Q: What does PBEsol give for barium metaniobate (BaNb2O6) in Pmma (+1.2% biaxial strain parallel to (001))?
A: The average electron effective mass is 0.62 m_0.

Q: What does PBEsol give for ScPtAg2 in P4/mmm (P = 10 GPa)?
A: The DOS within ~0.2 eV of E_F is 0.664 states/eV per atom and the average electron speed at the Fermi level is 4.154 10⁵ m/s.

Task: estimate the r2SCAN result for CaAg2CuF8 in I-4.
Answer: mass density 5.176 g cm⁻³, mean nearest-neighbor separation 2.009 Å, unit-cell edge length a 5.614 Å, lattice constant c 9.595 Å and mean distance d_avg of the 8 nearest atoms from the Ca site 2.399 Å

Q: What does r2SCAN+rVV10 give for C30H26I2N6Pd in P-1?
A: The zz component of the I electric-field-gradient tensor in its principal axis system is 54.0 ×10²¹ V/m², the I quadrupolar asymmetry parameter η_Q is 0.12, the magnitude of the I quadrupole coupling constant is 898 MHz and the maximum iodine nuclear quadrupole resonance (NQR) frequency is 269 MHz.

Task: estimate the HSE06+D3 result for NaCl-type rubidium bromide.
Answer: theoretical E_g^dir 5.61 eV
In experiments on it, the band gap is 7.2 eV (rock salt, mostly low-temperature values).

Task: estimate the r2SCAN+U+rVV10 result for YFeAsO6 in Pna21.
Answer: max. atomic moment 3.41 μ_B, J_s 0.00 T and FM stabilisation energy against the most favourable competing order -5 meV per magnetic atom

Task: estimate the r2SCAN+U result for Li2MnV(PO4)2F2 in P-1.
Answer: magnetization M 0.00 μB/atom

Q: What does PBEsol give for Sc4Ga3N7 in R3m?
A: The softest optical mode frequency at q = 0 (negative if unstable) is 73.86 cm-1.

Task: estimate the r2SCAN result for Ni2MnFe in Pmmm (remark: doubtful: it includes the strain energy of another functional's geometry).
Answer: ΔH_f -0.05 eV atom⁻¹

Task: estimate the r2SCAN result for Y3RhO in Cmcm.
Answer: occupation n_4d per Y atom 1.8, Y 4d-band center vs. E_F (occupied states) -2.09 eV, occupation n_4d per Rh atom 8.4, Rh 4d-band center vs. E_F (occupied states) -2.55 eV, occupation n_2p per O atom 4.9 and O 2p-band center vs. E_F (occupied states) -5.58 eV

Q: What does HSE06 give for Al3P2As in P-4m2 (at 4 GPa)?
A: The theoretical E_g is 2.04 eV.

Task: estimate the r2SCAN+U+rVV10 result for Na4AgVCl8 in Cmmm.
Answer: E above hull 8 meV atom⁻¹ and mass density 2.68 g cm⁻³

Q: What does r2SCAN with hybrid band edges give for a-Hf0.9Si0.1O2 on monolayer molybdenum diselenide (remark: a learned potential made the glass; this method failed its lab check)?
A: The ΔE_c (barrier for electrons) is 2.058 eV and the ΔE_v (barrier for holes) is 2.623 eV.

Q: What does PBE give for orthorhombic perovskite terbium scandate (remark: 4f levels left out)?
A: The theoretical E_g is 4.50 eV.
Experimentally, TbScO3 (Pnma) has a band gap of 5.61 eV (film, ellipsometry).

Q: What does r2SCAN+rVV10 give for the Bi2Te2Se(0001) [R-3m]/tantalum(V) nitride (001) [Cmcm] interface?
A: The work of separation is 0.564 J m⁻² and the d_min (film–substrate) is 2.97 Å.

Task: estimate the r2SCAN result for the Cl_Te–P_Te pair in cadmium telluride (CdTe) (remark: the host may rearrange around Cl_Te–P_Te(+2)).
Answer: ε(+2/0) − E_v -0.31 eV